Benchmark for B4 ZnO

Shear modulus: calculated: HSE06 46.9 GPa; r2SCAN 42 GPa; r2SCAN+rVV10 40 GPa; PBE0 47 GPa; PBE 41.1 GPa; rigid-ion Morse (force field) 39.18 GPa; SevenNet-0 (machine-learned potential) 38.38 GPa; PBE+D4 39.4 GPa; revPBE 41.6 GPa; MS2 41.7 GPa; PBEsol 40.7 GPa; HSEsol 46.6 GPa; vdW-DF3-opt2 40.8 GPa; LDA 40.5 GPa | expt.: 45.6 GPa (polycrystal, 298 K, density 5700 kg/m3, read from graph); 43 GPa (wurtzite, single crystal, average computed from measured stiffnesses); 46.8 GPa (zincite, single crystal, 298 K)
Young's modulus: calculated: optB86b-vdW 108 GPa; PBEsol 111.7 GPa; PET-MAD-S 1.6 (machine-learned potential) 112.9 GPa; PBE0 127 GPa; r2SCAN+D3 113 GPa; PBE+D4 107.8 GPa; PET-OMat-S (machine-learned potential) 117 GPa; LAK 121 GPa; r2SCAN 115 GPa; MACE-MPA-0 (machine-learned potential) 109.2 GPa; HSE06 127 GPa; rigid-ion Morse (force field) 108.2 GPa; LDA 111.9 GPa; vdW-DF2 115 GPa | expt.: 120 GPa (303 K); 122 GPa (hexagonal, 293 K, polycrystal average from single-crystal data); 123 GPa (298 K, isotropic average from single-crystal elastic constants); 129 GPa (approximate, value used for microwire)
Heat capacity at 300 K: calculated: PET-OMAD-S (machine-learned potential) 40.56 J/(K mol ZnO); first-order quasi-harmonic phonons in HSE06 (with r2SCAN's k-mesh correction) 40.2 J/(K mol ZnO); r2SCAN 40.2 J/(K mol ZnO); PBEsol 40.32 J/(K mol ZnO) | expt.: 40.2 J/(mol K) (heat capacity, hexagonal, single crystal); 40.25 J/(mol K) (heat capacity, zincite, 298 K); 40.417 J/(mol K) (heat capacity, zincite, 298 K)
Melting point: calculated: r2SCAN 2015 K | expt.: 2248 K (melting); 2250 K (hexagonal)
Lattice thermal conductivity at 300 K: calculated: PET-MAD-S 1.6 (machine-learned potential) 53.07 W/(m K); Boltzmann equation in PBEsol 45.88 W/(m K); PET-MAD-S 1.6+D3(BJ) (machine-learned potential) 52.9 W/(m K); Boltzmann equation in r2SCAN 48.6 W/(m K); PET-OMAD-S+D3(BJ) (machine-learned potential) 41.76 W/(m K); r2SCAN 49.17 W/(m K); Boltzmann equation in PET-MAD, on a structure that the potential relaxed and DFT didn't, by the Boltzmann equation in a learned potential 54.13 W/(m K); PET-OMat-S (machine-learned potential) 47.51 W/(m K); Boltzmann equation in the hybrid HSE06 56.7 W/(m K); PET-OMat-S+D3(BJ) (machine-learned potential) 47.09 W/(m K); PET-OMAD-S (machine-learned potential) 43.39 W/(m K); Boltzmann equation in the hybrid HSE06, by the Boltzmann equation in HSE06 56.7 W/(m K); PBEsol 47.2 W/(m K) | expt.: 60 W/(m K) (thermal conductivity, 300 K); 54 W/(m K) (thermal conductivity, hexagonal, 300 K, mean over crystal axes)
Cohesive energy: calculated: AFQMC on cohesion (with the RPA's size correction) 3.8 eV/atom; PBE 3.54 eV/atom; r2SCAN 3.79 eV/atom; r2SCAN+rVV10 3.93 eV/atom; AFQMC 3.815 eV/atom | expt.: 174 kcal/mol, or 3.773 eV per atom
C13: calculated: r2SCAN0 119 GPa; CHGNet 0.3.0 (machine-learned potential) 91.24 GPa; PET-OMat-S+D3(BJ) (machine-learned potential) 100.3 GPa; PBEsol 110.3 GPa; SCAN 114 GPa; vdW-DF-cx 106 GPa; r2SCAN 113 GPa; vdW-DF2 77.7 GPa; HSE06+D3 114 GPa; PBE0 106 GPa; HSE06 104 GPa; PBE 93.03 GPa; LDA 123.5 GPa; MACE-MPA-0+D3(BJ) (machine-learned potential) 104.1 GPa | expt.: 105.1 GPa (single crystal, 300 K); 105 GPa (wurtzite); 104.6 GPa (bulk)
Hole mobility at 300 K: calculated: AMSET in r2SCAN 14 cm²/(V s) | expt.: 8 cm²/(V s) (298 K)
C11: calculated: PBE0 214 GPa; PBE 188.3 GPa; PBE+D4 193.8 GPa; optB88-vdW 193 GPa; MS2 214 GPa; r2SCAN 210 GPa; vdW-DF-cx 196 GPa; LDA 219.3 GPa; HSEsol 225 GPa; revTPSS 189 GPa; PBE+D3(BJ) 188.3 GPa; HSE06 212.4 GPa; PBEsol 203.2 GPa; r2SCAN0 227 GPa | expt.: 209 GPa (bulk); 208.8 GPa (wurtzite); 209.7 GPa (zincite, single crystal, 298 K)
Bulk modulus: calculated: LDA 161.9 GPa; HSE06 145 GPa; PBEsol 145.7 GPa; CHGNet 0.3.0 (machine-learned potential) 121.5 GPa; PBE 129.2 GPa; rVV10 131 GPa; MACE-MPA-0+D3(BJ) (machine-learned potential) 140.9 GPa; PBE0 146 GPa; MACE-MPA-0 (machine-learned potential) 131.2 GPa; r2SCAN 150 GPa; PBEsol+D3 168.7 GPa; PW91 134.1 GPa; vdW-DF-C09 155.4 GPa; PET-OMat-S+D3(BJ) (machine-learned potential) 135.7 GPa | expt.: 143.5 GPa (zincite, single crystal, 298 K, adiabatic); 143 GPa; 138.9 GPa (zincite, polycrystal, 298 K, isothermal, 99% dense, ultrasonic interferometry); 141.4 GPa